Calculations on ScZr2W6 (P-3m1) with DFT (r2SCAN) yield a mean atomic volume of 18.5 Å³ per atom. With PW91, we obtain for AlB2-type HfB2 (P6/mmm) a mean atomic volume of 10.0 Å³ per atom. In the lab, it shows a volume of 9.90 Å³/atom (diffraction).